{"compound": "Sc3Pt2Si3", "space_group": "Cmcm, #63", "method": "r²SCAN", "energy above hull (E_hull) [meV atom⁻¹]": 13, "atomisation energy per atom [eV/atom]": 5.85, "DOS at the Fermi level [per eV per atom]": 0.30, "bare electronic specific heat coefficient γ [mJ/(mol K²)]": 5.76, "mass density [g cm⁻³]": 7.40, "formation enthalpy with spin-orbit coupling [eV/atom]": -1.159}
{"compound": "CaAu2Al", "space_group": "R-3m", "method": "r²SCAN", "energy above hull (E_hull) [meV atom⁻¹]": 69, "atomisation energy per atom [eV/atom]": 3.81, "DOS at the Fermi level [per eV per atom]": 0.43, "bare electronic specific heat coefficient γ [mJ/(mol K²)]": 4.04, "mass density [g cm⁻³]": 8.83, "formation enthalpy with spin-orbit coupling [eV/atom]": -0.699}
{"compound": "FeCo3B4", "space_group": "Pm", "system": "-1.5% uniaxial strain along [010]", "method": "PBEsol+DMFT", "Sommerfeld parameter γ [mJ/(mol K²)]": 29.416}
{"compound": "La2Ag4Al5", "space_group": "Fmmm, #69", "method": "r²SCAN", "energy above hull (E_hull) [meV atom⁻¹]": 76, "atomisation energy per atom [eV/atom]": 3.73, "DOS at the Fermi level [per eV per atom]": 0.35, "bare electronic specific heat coefficient γ [mJ/(mol K²)]": 9.0, "mass density [g cm⁻³]": 6.04}
{"compound": "Cs2MgH4", "space_group": "Pnma, #62", "method": "r²SCAN", "C_V at 50 K [J/(mol K)]": 50.4, "C_V at 100 K [J/(mol K)]": 72.8, "C_V at 200 K [J/(mol K)]": 100.1, "C_V at 298 K [J/(mol K)]": 118.3, "C_V at 600 K [J/(mol K)]": 149.8, "C_V at 1000 K [J/(mol K)]": 163.8}
{"compound": "beta-tellurium trioxide (TeO3)", "system": "under 2 GPa", "expt.": "TeO3 (R-3c) at ambient pressure: standard entropy = 63.48 J/(mol K) (298 K)", "method": "PET-OMAD-S (machine-learned potential)", "entropy at 298.15 K [J/(mol K)]": 70.12}
{"compound": "GaB2N2P", "space_group": "I-4m2, #119", "method": "r²SCAN", "lowest zone-center optical phonon frequency (negative if imaginary) [cm^-1]": 215.4, "mean linear thermal expansivity at 300 K [10⁻⁶/K]": 5.000, "linear thermal expansivity normal to the c-axis at 300 K [10⁻⁶/K]": 6.658, "α_c at 300 K [10⁻⁶/K]": 1.685, "mean Gruneisen parameter ⟨γ⟩ (300 K)": 1.251, "heat capacity at constant pressure (300 K) [J/(mol K)]": 90.48}
{"compound": "Mg4Ag3Au", "space_group": "R-3m, #166", "method": "r²SCAN", "energy above hull (E_hull) [meV atom⁻¹]": 1, "atomisation energy per atom [eV/atom]": 2.68, "DOS at the Fermi level [per eV per atom]": 0.28, "bare electronic specific heat coefficient γ [mJ/(mol K²)]": 5.28, "mass density [g cm⁻³]": 7.19, "formation enthalpy with spin-orbit coupling [eV/atom]": -0.326}
{"compound": "LiNd2HO3", "space_group": "Immm, #71", "method": "r²SCAN", "vibrational entropy S_vib at T = 50 K [J/(mol K)]": 9.1, "vibrational entropy S_vib at T = 100 K [J/(mol K)]": 34.3, "vibrational entropy S_vib at T = 200 K [J/(mol K)]": 89.6, "vibrational entropy S_vib at T = 298 K [J/(mol K)]": 135.1, "vibrational entropy S_vib at T = 600 K [J/(mol K)]": 235.2, "vibrational entropy S_vib at T = 1000 K [J/(mol K)]": 318.5}
{"compound": "MgAl2TiO6", "space_group": "P6_3mc, #186", "method": "PET-MAD, harmonic, at constant volume, on a structure that the potential relaxed and DFT didn't", "lattice specific heat C_v at 298 K (harmonic phonons, ML potential) [J/(mol K)]": 172}
{"compound": "La2Rh4Sb3", "space_group": "Cmce, #64", "method": "r²SCAN", "energy above hull (E_hull) [meV atom⁻¹]": 44, "atomisation energy per atom [eV/atom]": 5.01, "DOS at the Fermi level [per eV per atom]": 0.62, "bare electronic specific heat coefficient γ [mJ/(mol K²)]": 13.05, "mass density [g cm⁻³]": 9.43, "formation enthalpy with spin-orbit coupling [eV/atom]": -0.865}
{"compound": "EuZn2As2", "space_group": "P-3m1, #164", "expt.": "heat capacity = 124 J/(mol K) (single crystal, 300 K, relaxation calorimetry)", "method": "r²SCAN", "C_V at 50 K [J/(mol K)]": 49.0, "C_V at 100 K [J/(mol K)]": 91.5, "C_V at 200 K [J/(mol K)]": 114.5, "C_V at 298 K [J/(mol K)]": 120.0, "C_V at 600 K [J/(mol K)]": 123.5, "C_V at 1000 K [J/(mol K)]": 124.5}
{"compound": "ScZr3Zn4", "space_group": "P4/mmm", "method": "r²SCAN", "energy above hull (E_hull) [meV atom⁻¹]": 6, "atomisation energy per atom [eV/atom]": 3.71, "DOS at the Fermi level [per eV per atom]": 0.57, "bare electronic specific heat coefficient γ [mJ/(mol K²)]": 10.80, "mass density [g cm⁻³]": 6.56}
{"compound": "Y6Cu2C", "space_group": "P21/c", "method": "r²SCAN", "energy above hull (E_hull) [meV atom⁻¹]": 19, "atomisation energy per atom [eV/atom]": 4.69, "DOS at the Fermi level [per eV per atom]": 1.05, "bare electronic specific heat coefficient γ [mJ/(mol K²)]": 22.23, "mass density [g cm⁻³]": 5.03}
{"compound": "indium(III) phosphide (InP)", "space_group": "P4_2/mnm, #136", "expt.": "InP (F-43m): linear thermal expansion coefficient = 4.56 10⁻⁶/K (300 K, handbook value), Grüneisen parameter = 0.6 (high-temperature value, thermal expansion), heat capacity = 45.12 J/(mol K) (300 K, calorimetry), standard entropy = 59.8 J/(mol K) (298 K)", "method": "r²SCAN", "lowest zone-center optical phonon frequency (negative if imaginary) [cm^-1]": 17.96, "mean linear thermal expansivity at 300 K [10⁻⁶/K]": 4.236, "mean Gruneisen parameter ⟨γ⟩ (300 K)": 0.571, "heat capacity at constant pressure (300 K) [J/(mol K)]": 45.38, "entropy at 298.15 K [J/(mol K)]": 64.56}
{"compound": "Cu5Sn4:Al (2 Al_Sn per 12 Sn sites)", "method": "r²SCAN", "excess volume relative to the pure elements [%]": -5.18, "Δ_fH [eV/atom]": -0.0534, "energy above competing phases [eV/atom]": 0.041}
{"compound": "Sc2InSe", "space_group": "P63/mmc", "method": "PBEsol, harmonic, at constant volume", "harmonic lattice specific heat at 298 K computed with the PBEsol functional [J/(mol K)]": 94.0}
{"compound": "Cr4GeSe8", "space_group": "F-43m, #216", "method": "r2SCAN, quasi-harmonic to first order, at constant pressure, with the electrons' part, if any", "C_p(300 K) from r2SCAN [J/(mol K)]": 309}
{"compound": "TiRh2Al3", "system": "(110) film, about 8 Å thick (on the ordered crystal's own axes), with Ru for the outermost Al", "method": "PBEsol+DMFT", "Sommerfeld parameter γ [mJ/(mol K²)]": 19.242}
{"compound": "MnCr2Co3", "space_group": "C2/m, #12", "method": "PBEsol+DMFT", "Sommerfeld parameter γ [mJ/(mol K²)]": 22.152}
{"compound": "Pd4Cu3Ge", "space_group": "I4/mmm, #139", "method": "r²SCAN", "energy above hull (E_hull) [meV atom⁻¹]": 17, "atomisation energy per atom [eV/atom]": 4.26, "DOS at the Fermi level [per eV per atom]": 0.29, "bare electronic specific heat coefficient γ [mJ/(mol K²)]": 5.52, "mass density [g cm⁻³]": 10.6}
{"compound": "AgNb2B6", "space_group": "P6/mmm, #191", "system": "same cell size and shape as MgNb2B6", "method": "PBEsol+DMFT", "Sommerfeld parameter γ [mJ/(mol K²)]": 7.704}
{"compound": "TiRuC", "space_group": "Pmn2_1, #31", "method": "PBEsol+DMFT", "Sommerfeld parameter γ [mJ/(mol K²)]": 3.378}
{"compound": "Hf4Co4Si7", "space_group": "I4/mmm, #139", "method": "r²SCAN", "energy above hull (E_hull) [meV atom⁻¹]": 0.0, "atomisation energy per atom [eV/atom]": 5.87, "DOS at the Fermi level [per eV per atom]": 0.34, "bare electronic specific heat coefficient γ [mJ/(mol K²)]": 12.2, "mass density [g cm⁻³]": 9.32, "formation enthalpy with spin-orbit coupling [eV/atom]": -0.737}
{"compound": "Ca4Se3S", "space_group": "P4/mmm, #123", "method": "r2SCAN+rVV10", "vibrational entropy S_vib at T = 50 K [J/(mol K)]": 20.0, "vibrational entropy S_vib at T = 100 K [J/(mol K)]": 81.6, "vibrational entropy S_vib at T = 200 K [J/(mol K)]": 188.8, "vibrational entropy S_vib at T = 298 K [J/(mol K)]": 261.6, "vibrational entropy S_vib at T = 600 K [J/(mol K)]": 396.8, "vibrational entropy S_vib at T = 1000 K [J/(mol K)]": 497.6}
{"compound": "IrRh2Zn", "space_group": "I4/mmm, #139", "method": "PBEsol+DMFT", "Sommerfeld parameter γ [mJ/(mol K²)]": 7.500}
{"compound": "Ca2AlRhO6", "space_group": "C2/m, #12", "method": "r²SCAN", "energy above hull (E_hull) [meV atom⁻¹]": 36, "atomisation energy per atom [eV/atom]": 5.45, "DOS at the Fermi level [per eV per atom]": 0.32, "bare electronic specific heat coefficient γ [mJ/(mol K²)]": 7.6, "mass density [g cm⁻³]": 4.75}
{"compound": "CuPt-ordered In2AsSb", "space_group": "R3m, #160", "method": "GGA-PBEsol", "lowest zone-center optical phonon frequency (negative if imaginary) [cm^-1]": 35.55, "mean linear thermal expansivity at 300 K [10⁻⁶/K]": 5.788, "mean Gruneisen parameter ⟨γ⟩ (300 K)": 0.655, "heat capacity at constant pressure (300 K) [J/(mol K)]": 96.40, "entropy at 298.15 K [J/(mol K)]": 167.00}
{"compound": "SrPt5Ge3", "space_group": "Cmcm, #63", "method": "r²SCAN", "energy above hull (E_hull) [meV atom⁻¹]": 8, "atomisation energy per atom [eV/atom]": 5.31, "DOS at the Fermi level [per eV per atom]": 0.35, "bare electronic specific heat coefficient γ [mJ/(mol K²)]": 7.47, "mass density [g cm⁻³]": 12.79, "formation enthalpy with spin-orbit coupling [eV/atom]": -0.632}
{"compound": "Ta5N6", "space_group": "P6_3/mcm, #193", "method": "r2SCAN, harmonic, at constant volume", "harmonic heat capacity C_V at 298 K (r2SCAN) [J/(mol K)]": 202}
{"compound": "ZrCo12B6", "space_group": "R-3m", "method": "r²SCAN", "energy above hull (E_hull) [meV atom⁻¹]": 91, "atomisation energy per atom [eV/atom]": 5.44, "DOS at the Fermi level [per eV per atom]": 0.63, "bare electronic specific heat coefficient γ [mJ/(mol K²)]": 28.3, "mass density [g cm⁻³]": 7.91}
{"compound": "Al2Si4O10(O2)", "space_group": "P-1, #2", "method": "r2SCAN+rVV10", "vibrational entropy S_vib at T = 50 K [J/(mol K)]": 9, "vibrational entropy S_vib at T = 100 K [J/(mol K)]": 40, "vibrational entropy S_vib at T = 200 K [J/(mol K)]": 131, "vibrational entropy S_vib at T = 298 K [J/(mol K)]": 225, "vibrational entropy S_vib at T = 600 K [J/(mol K)]": 455, "vibrational entropy S_vib at T = 1000 K [J/(mol K)]": 661}